Computed values

InGa2AlAs4 (P-4m2) / DFT (PBEsol) (remark: without LO-TO splitting) / top zone-centre optical mode 365 cm^-1
hcp Mg (P63/mmc) / DFT-LDA (remark: without LO-TO splitting) / top zone-centre optical mode 259 cm^-1; vs experiment: highest zone-centre phonon = 7.23 THz, or 241 cm⁻¹ (hcp, 290 K, Γ3+ mode, from force-constant fit to measured phonon data)
R-niobia / r2SCAN meta-GGA (remark: without LO-TO splitting) / top zone-centre optical mode 825 cm^-1; vs experiment: highest zone-centre phonon = 995 cm⁻¹ (N, 298 K)
zinc-blende AlP (F-43m) / DFT-LDA (remark: without LO-TO splitting) / top zone-centre optical mode 444 cm^-1; vs experiment: zone-centre TO phonon = 54.5 meV (zincblende)
zincblende aluminium arsenide (F-43m) / DFT (PBEsol) (remark: without LO-TO splitting) / top zone-centre optical mode 353 cm^-1; vs experiment: highest zone-centre phonon = 363 cm⁻¹ (zinc blende, Raman)
magnesium germanium nitride (MgGeN2) (P3m1) / PET-MAD-S 1.6 (machine-learned potential) (remark: without LO-TO splitting) / top zone-centre optical mode 851 cm^-1
LiSbSe2 (Fd-3m) / r2SCAN meta-GGA (remark: without LO-TO splitting) / top zone-centre optical mode 239 cm^-1
LaRh2Si2 (I4/mmm) / DFT (PBEsol) (remark: without LO-TO splitting) / top zone-centre optical mode 365 cm^-1
otavite (cadmium(II) carbonate) / PET-OMAD-S (machine-learned potential) (remark: without LO-TO splitting) / top zone-centre optical mode 1378 cm^-1; vs experiment: highest zone-centre phonon = 1393 cm⁻¹ (powder, Raman at ambient conditions)
calcium subnitride (Ca2N) (R-3m) / DFT (PBEsol) (remark: without LO-TO splitting) / top zone-centre optical mode 408 cm^-1
PbZn2S2Se (I-4m2) / DFT (PBEsol) (remark: without LO-TO splitting) / top zone-centre optical mode 288 cm^-1
Cu3TaTe4 (P-43m) / DFT (PBEsol) (remark: without LO-TO splitting) / top zone-centre optical mode 225 cm^-1